Na3Ni(CO3)(PO4) [P21/m] / HSE06 hybrid DFT / computed band gap 5.63 eV
TiO2 [R-3, No. 148] / HSE06+D3 / computed band gap 4.46 eV [lab value: TiO2 (phase not stated): band gap 3.03 eV (300 K)]
DyCe2Cs3S6 [C2/m, No. 12] / HSE06 hybrid DFT (remark: 4f levels left out) / computed band gap 2.79 eV
Ca7Cu8NiO16 [Fmm2] / HSE06 hybrid DFT / computed band gap 2.47 eV
FeIr2 [I4/mmm] / r2SCAN meta-GGA / computed band gap 0.00 eV
β-MnS [F-43m, No. 216] / HSE06+D3 / computed band gap 3.34 eV
ordered In0.25Al0.75P [Amm2, No. 38], -2% biaxial strain parallel to (100) / r2SCAN0 / computed band gap 2.92 eV
PdSiSe [Pca21] / DFT (PBEsol) (remark: doubtful: the gap is so narrow that the bands may be crossed or inverted) / computed band gap 0.13 eV
MgO [Fm-3m] / HSE06 hybrid DFT / computed band gap 6.59 eV [lab value: band gap 7.7 eV (rock salt)]
Bi2Hf6P [P-62m, No. 189] / DFT (PBEsol) / computed band gap 0.00 eV
FeIr2Si [P4/mmm, No. 123] / HSE06 hybrid DFT / computed band gap 0.00 eV
CuNi2Co [P4/mmm, No. 123] / optPBE-vdW / computed band gap 0.00 eV
MoWZn2N4 [P-6m2, No. 187] / HSE06 hybrid DFT / computed band gap 0.92 eV
SnAl2ZnAs4 [I-4, No. 82] / HSE06+D3 / computed band gap 1.64 eV
GaGd4SbS9 [Aea2, No. 41] / r2SCAN meta-GGA / computed band gap 2.48 eV [lab value: band gap 2.41 eV (orthorhombic)]
Sc2VPO8 [I-4m2], 1 + 1 superlattice / HSE06 hybrid DFT / computed band gap 4.53 eV [lab value: ScV0.5P0.5O4 (alloy, I41/amd): band gap 3.46 eV (295 K, diffuse reflectance)]